Computed values

r2SCAN gives Ti5Fe4In in P4/mmm, No. 123 a partial DOS of Ti 3d states at EF per eV and Ti atom of 0.65, a partial DOS of Fe 3d states at EF per eV and Fe atom of 0.66, a partial DOS of In 5s states at EF per eV and In atom of 0.018 and a partial DOS of In 5p states at EF per eV and In atom of 0.27.
r²SCAN+U+rVV10 predicts that RbCaCoCl5 in C2/c, No. 15 has a NV (300 K) of 7.6e+20 cm⁻³, a splitting between the top valence band and the next same-spin band of 0.00 eV and an E_VBM − E_VBM(opposite spin) of 0.18 eV.
r²SCAN+rVV10 predicts that the cubic GaAs(110)/cubic ErNiSb(110) interface has a work of separation of 1.39 J/m^2, a shortest interatomic distance across the interface of 2.36 Å and a dipole potential step across the interface of 0.91 eV.
r2SCAN gives Au2CdSnS3Se in Cm an electron effective mass of 0.33 m₀.
GFN1-xTB (tight binding) gives Pb3CdSe4 in I4/mmm, No. 139 (at 2 GPa) a V/N of 25.2 Å^3/atom.
PET-OMat-S (machine-learned potential) predicts that ordered Cu5Sn0.5Ge0.5 in C2/m, No. 12 (at 3 GPa) has a frequency of the lowest Γ-point optical mode (negative values denote imaginary frequencies) of 82.73 1/cm.
r²SCAN+U predicts that CsU(PO4)2 in C2/m, No. 12 has an energy above hull (E_hull) of 0.0 meV/atom and a density ρ of 4.18 g/cc.
r2SCAN predicts that the (100) surface of PuSi in Pnma, No. 62 (terminated by Pu over Si) has an isotropic surface stress f (tensile positive) of 0.9 N/m.
r2SCAN gives ZnGeP2 in P-4m2, No. 115 (remark: without LO-TO splitting) a top zone-centre optical mode of 379 1/cm. Experimentally, ZnGeP2 (I-42d) has a highest zone-centre phonon of 399 cm⁻¹ (optical phonon spectroscopy).
PBEsol predicts that ordered Mg0.25Cd0.75Te in Amm2, No. 38 has a frequency of the lowest Γ-point optical mode (negative values denote imaginary frequencies) of 27.58 1/cm, an isotropic average of the lattice thermal conductivity tensor at 300 K of 4.496 W/m·K and an average lattice thermal conductivity of the isotopically pure crystal at 300 K of 4.571 W/m·K.
r2SCAN predicts that Ba2Pd6GaBi in C2/m has an Im ε_inter at ħω = 0.5 eV of 34, an Im ε_inter at ħω = 0.75 eV of 32, an Im ε_inter at ħω = 1 eV of 26, an Im ε_inter at ħω = 1.25 eV of 20, an Im ε_inter at ħω = 1.5 eV of 19 and an Im ε_inter at ħω = 2 eV of 19.
HSE06 gives KSc2NbO6 in C2/m, No. 12 a computed direct band gap of 4.950 eV.
PBEsol predicts that BeCdSe2 in I-42d, No. 122 has a computed band gap of 1.79 eV.
r²SCAN+SOC gives ordered HgTe0.75Se0.25 in Pmn21, No. 31 (remark: The undoped crystal's own electrons and holes change the coefficient by 10 μV/K or more up to 10¹⁹ per cm³ at 300 K, up to 10²⁰ at 600 K and up to 10²⁰ at 900 K, and the second set's often at heavier doping and lower temperature too. Those values, of which some even have their sign reversed, hang on the gap, and on giving electrons and holes the same relaxation time. r2SCAN usually makes a gap too narrow. HSE06 gives these bands no gap) an intrinsic electrical conductivity in the a direction divided by the relaxation time at 300 K of 0.67 ×10¹⁸ per Ω m s, an intrinsic electrical conductivity in the a direction divided by the relaxation time at 600 K of 1.9 ×10¹⁸ per Ω m s, an intrinsic electrical conductivity in the a direction divided by the relaxation time at 900 K of 3.2 ×10¹⁸ per Ω m s, a conductivity-to-relaxation-time ratio (undoped, b direction, 300 K) of 0.63 ×10¹⁸ per Ω m s, a conductivity-to-relaxation-time ratio (undoped, b direction, 600 K) of 1.8 ×10¹⁸ per Ω m s and a conductivity-to-relaxation-time ratio (undoped, b direction, 900 K) of 3.2 ×10¹⁸ per Ω m s.
r²SCAN with HSE06's shift predicts that amorphous Sn46Zn22In16W16 oxide (remark: a learned potential made the glass) has a computed Tauc optical gap of 3.178 eV and an index of refraction at 633 nm of 2.055.
GFN1-xTB (tight binding) gives CV2 in P-3m1, No. 164 (+3.6% shear, axes [0001] and [1-100]) (remark: without LO-TO splitting) a top zone-centre optical mode of 430 1/cm.
revTPSS gives Sn3Pb5 in P-43m, No. 215 a heat of formation of 0.29 eV atom⁻¹.
HSEsol predicts that a nanosheet of MnTe2S6 in C2/m, No. 12 (2-layer slab) has a net spin moment of 0.33 Bohr magnetons per atom.
r2SCAN predicts that Ca2PdPtZn in Imm2, No. 44 has an electron occupation of the 4d subshell per palladium atom of 9.6, a band center ε_4d − EF of occupied Pd states of -3.11 eV, an electron occupation of the 5d subshell per platinum atom of 9.4, a band center ε_5d − EF of occupied Pt states of -3.16 eV, an electron occupation of the 3d subshell per zinc atom of 10 and a band center ε_3d − EF of occupied Zn states of -7.34 eV.
r2SCAN predicts that Zr4N in Cmce, No. 64 has a Vzz(N) of 0.34 ×10²¹ V/m², a quadrupole asymmetry parameter for nitrogen of 0.41, a modulus of the nitrogen nuclear quadrupole coupling e²Qq/h of 0.166 MHz and a highest-frequency N NQR line of 0.142 MHz.
r²SCAN+U predicts that Fe2CrTi3(PO4)6 in P1, No. 1 (remark: without LO-TO splitting) has a top zone-centre optical mode of 1223 1/cm.
r²SCAN+rVV10 predicts that LaTe2S in Cmcm, No. 63 has an Im ε_inter at ħω = 0.5 eV of 13, an Im ε_inter at ħω = 0.75 eV of 22, an Im ε_inter at ħω = 1 eV of 7.0, an Im ε_inter at ħω = 1.25 eV of 3.2, an Im ε_inter at ħω = 1.5 eV of 1.9 and an Im ε_inter at ħω = 2 eV of 3.6.
r²SCAN+rVV10 predicts that the body-centered cubic Li(100)/simple cubic Po(100) interface has a work of separation of 2.98 J/m^2, a shortest interatomic distance across the interface of 2.69 Å and a Φ(Li) − Φ(Po) of -1.50 eV.
r2SCAN predicts that Sc3Ir2PdSn3 in P-62m, No. 189 has a ħω_max of 36 meV.
r2SCAN gives D023-ZrGa3 in I4/mmm a heat of formation of -0.52 eV atom⁻¹.
r²SCAN+SOC predicts that electrons in Se2O5 in P21/c has a Seebeck coefficient α for a doping density of 1e+18/cm³ at 900 K of -781 uV/K, a Seebeck coefficient α for a doping density of 1e+19/cm³ at 900 K of -582 uV/K, a Seebeck coefficient α for a doping density of 1e+20/cm³ at 900 K of -384 uV/K and a Seebeck coefficient α for a doping density of 1e+21/cm³ at 900 K of -188 uV/K.
r2SCAN predicts that W2Ru5AlB2 in P4/mbm, No. 127 has a V/N of 12.3 Å^3/atom.
r2SCAN gives HfCu6Zn6 in Immm, No. 71 a Cu–Cu nearest-neighbor distance of 2.41 Å, a distance between the nearest copper and zinc atoms of 2.46 Å and a distance between the nearest hafnium and zinc atoms of 2.89 Å.
r2SCAN predicts that AgAlSe2 in P3m1, No. 156 (remark: without LO-TO splitting) has a top zone-centre optical mode of 362 1/cm.
r2SCAN predicts that LiP in P212121 has an electron occupation of the 3p subshell per phosphorus atom of 3.9 and an occupied P 3p band center relative to the valence band maximum of -3.38 eV.
r2SCAN gives substitutional C on the Si site at the Y3Si5(0001)/Si(111) interface (1.3·10¹⁴ at./cm²) (remark: another sort of site lies lower; an idealized interface; this method failed its lab check) an electron injection barrier at the contact of 0.13 eV and a p-type Schottky barrier height of 0.65 eV.
r²SCAN with HSE06 band edges predicts that the point defect P_Al in ordered In0.75Al0.25P in P-43m, No. 215 has a ZPL for capture of a valence-band hole (initial charge state +1) of 1.09 eV, a reorganization energy for hole capture by the q = +1 defect of 0.26 eV, an average vibrational quantum for hole capture by a center of charge +1 of 33 meV, a lower limit of the Huang-Rhys parameter for hole capture at q = +1 of 7.9, a classical barrier ΔEb for non-radiative hole capture in the +1 charge state of 0.64 eV and an Eem (radiative h⁺ capture, initial charge +1) of 0.82 eV.